Computed values

Within r²SCAN, Nb5Si3B (P63/mcm) is found to have an interband ε2 (3 eV) of 16 and an interband ε2 (5 eV) of 13.
Within r²SCAN, Mg2Pd5SnSi2 (P4/mbm) is found to have a nearest neighbours (Pd–Si) of 2.41 Å, a nearest neighbours (Mg–Si) of 2.77 Å and a nearest neighbours (Pd–Sn) of 2.78 Å.
Within r²SCAN + spin-orbit coupling, TlAg2RhF8 (P2/m) is found to have a valence spin splitting of 0.00 meV, a valence spin splitting coefficient α of 0.00 eV Å, a conduction spin splitting of 0.00 meV and a conduction spin splitting coefficient α of 0.00 eV Å.
MnAu2 (Pnma) was studied in r²SCAN, where its mean Bader charge (Mn) equals 1.01 e and its mean Bader charge (Au) equals -0.51 e.
the interface between TiN(001) and C40-structured NbSi2(11−21) was studied in r²SCAN+rVV10, where its work of separation equals 1.91 J/m², its work of adhesion (at most twice the metal's surface energy) equals 1.91 J/m², its contact angle equals 86 degrees and its spacing equals 1.98 Å.
C7H10NO6P (P-1) was studied in HSE, where its calculated least direct gap equals 4.74 eV and its calculated band gap with spin-orbit coupling equals 4.68 eV.
Within r²SCAN+rVV10, SrBi2Ta2O9 (Cmc21) is found to have a field gradient Vzz (Sr) of -2.61 ×10²¹ V/m², a field gradient's asymmetry (Sr) of 0.50, a quadrupole coupling size (Sr) of 19.2 MHz, a highest NQR line (Sr) of 3.14 MHz, a field gradient Vzz (Bi) of -44.5 ×10²¹ V/m² and a field gradient's asymmetry (Bi) of 0.37.
HfSSe (C2/m) (at 3 GPa) was studied in r²SCAN+D3(BJ), where its hole mass (harmonic mean over directions) equals 0.462 m_e.
Within r²SCAN, ScFe8Al3 (P3m1) is found to have a resistivity times mean free path along worst axis of 36.5 ×10⁻¹⁶ Ω m².
Within r²SCAN+rVV10, melt-quenched amorphous Zn0.48Mg0.3In0.12Ga0.1O1.11 (remark: a learned potential made the glass; this method failed its lab check; its conductivities tend to be low) is found to have a Allen-Feldman thermal conductivity (600 K) of 0.927 W/(m K).
Within r²SCAN shifted to the HSE06 gap, Ba3MgPtO6 (R-3c) is found to have a refractive index at long wavelengths of 2.08, an electronic permittivity of 4.31, a refractive index at 589 nm of 2.13, a birefringence at long wavelengths of 0.059, a birefringence at 589 nm of 0.068 and a Abbe number of 29.
Within an optimally tuned hybrid with spin-orbit coupling, strontium chromate (P21/c) is found to have a calculated band gap of 5.09 eV. Measurements on it find a band gap of 2.44 eV (powder, UV-visible diffuse reflectance).
Nb2WCN2 (P-6m2) was studied in r²SCAN, where its calculated band gap equals 0.00 eV.
Li4TiSnN4 (C2/m) was studied in r²SCAN+D3(BJ)-ATM (remark: doubtful), where its mean electron mass equals 1.17 m_e.
TaW3 (P2/m) was studied in r²SCAN, where its highest phonon energy equals 28 meV.
Within r²SCAN, MnCoPt2 (P4/mmm) is found to have a states at the Fermi level of 0.38 per eV per atom.
Within r²SCAN, cobalt diantimonide (Pnnm) is found to have a field gradient Vzz (Co) of -2.63 ×10²¹ V/m², a field gradient's asymmetry (Co) of 0.79, a quadrupole coupling size (Co) of 26.8 MHz, a highest NQR line (Co) of 5.35 MHz, a field gradient Vzz (Sb) of -20.0 ×10²¹ V/m² and a field gradient's asymmetry (Sb) of 0.33.
A (11-20) slab of magnesium orthostannate (P-3m1) was studied in r²SCAN, where its surface ionization energy equals 6.09 eV.
Within vdW-DF3-opt1, Ti4PdAg3 (P4/mmm) is found to have a volume of 16.1 Å³/atom.
Within r²SCAN, ScTa4C5 (R-3m) is found to have a width of hyperbolic range of 0.00 eV and a mean interband ε2 from 800 to 2500 nm of 30.
The neutral Zr vacancy (V_Zr) in monoclinic zirconia (P21/c) (Zr-rich) was studied in r²SCAN, where its change of net moment equals 0.0 μB.
KMg(NH)(NH2) (Pnma) was studied in GW (G₀W₀@r²SCAN), where its calculated least direct gap equals 4.37 eV, its quasiparticle weight at valence top equals 0.77 and its quasiparticle weight at conduction bottom equals 0.84.
C6H12FeN8O8 (P-1) was studied in r²SCAN and r²SCAN+rVV10, where its static permittivity equals 5.0.
vacancy-ordered double perovskite Cs2PdI6 was studied in r²SCAN + spin-orbit coupling (remark: The undoped crystal's own electrons and holes change the coefficient by 10 μV/K or more up to 10²⁰ per cm³ at 300 K, up to 10²⁰ at 600 K and up to 10²¹ at 900 K, and the second set's often at heavier doping and lower temperature too. Those values, of which some even have their sign reversed, hang on the gap, and on giving electrons and holes the same relaxation time. r2SCAN usually makes a gap too narrow. HSE06 gives these bands a gap of 0.40 eV), where its undoped conductivity over relaxation time (300 K) equals 1.4 ×10¹⁸ per Ω m s, its undoped conductivity over relaxation time (600 K) equals 5.6 ×10¹⁸ per Ω m s and its undoped conductivity over relaxation time (900 K) equals 11 ×10¹⁸ per Ω m s.